First-principles data

tetragonal Cs2ZnCl4F (P4/mmm, No. 123) by SevenNet-l3i5 (machine-learned potential) => K_0 14 GPa
BaYCd4 (P6/mmm) by DFT (r2SCAN) => K_0 42 GPa
C40 VSi2 by DFT (r2SCAN) => K_0 189 GPa; vs experimental value: bulk modulus = 167.2 GPa (single crystal, Hill average of measured single-crystal elastic constants)
chalcopyrite CuGaTe2 (I-42d, No. 122) by rev-vdW-DF2 => K_0 50 GPa; vs experimental value: bulk modulus = 44 GPa (chalcopyrite)
Tb4Co2C3 (P2/m) by DFT (r2SCAN) => K_0 96 GPa
monoclinic MnH2CPO6 (C2/m, No. 12) by r2SCAN+U => K_0 59 GPa
Ba3Cu2Zn (P4/mmm) by DFT (r2SCAN) => K_0 25 GPa
monoclinic C16H30N2O4 (C2, No. 5) by r2SCAN+rVV10 => K_0 11 GPa